Cd3SeSnTe3 (Amm2, #38) by HSE → calculated Eg 0.55 eV
NiPd2Sn (P4/mmm, #123) by HSE → calculated Eg 0.00 eV
BeCdSe2 (Pmn21) by evGW0@r2SCAN → calculated Eg 2.79 eV
F4PuTl (P4/mmm, #123) by HSE → calculated Eg 2.74 eV
R-niobium pentoxide (C2/m, #12), (100)-plane biaxial strain: -0.75% by HSE → calculated Eg 3.80 eV; vs experiment: unstrained Nb2O5 (phase not stated): band gap = 3.4 eV (approximate)
BaCu2S2 (I41/amd, #141) by r2SCANh → calculated Eg 2.52 eV; vs experiment: BaCu2S2 (phase not stated): band gap = 2.3 eV
AgAl2Br8Rb (P-3, #147) by HSE → calculated Eg 4.45 eV
As2BaCd2 (Pnma, #62) by HSE06+D3 → calculated Eg 0.85 eV; vs experiment: As2BaCd2 (CaAl2Si2-type trigonal, P-3m1): band gap = 0.4 eV (ceramic, four-probe electrical resistivity versus temperature)